With r²SCAN, we obtain for Ag$_5$BaSn$_2$ (Immm) an optical dielectric constant (real part, 633 nm) of -5.4 and an imaginary part of the relative permittivity at 633 nm of 15.

In the lab, unstrained Ag3PS4 (Pmn21) shows a band gap of 2.43 eV (powder, diffuse reflectance). With HSE, we obtain for Ag$_3$PS$_4$ (P$\bar{4}$3m) (+0.5% biaxial strain in the (111) plane) a theoretical bandgap energy of 1.16 eV.

With r²SCAN, we obtain for amorphous Hf87Lu13 oxynitride with 50% N (remark: a learned potential made the glass) a low-frequency dielectric constant of 24.8.

With HSE, we obtain for LiBiCoF6 (P-31c) a theoretical bandgap energy of 5.02 eV.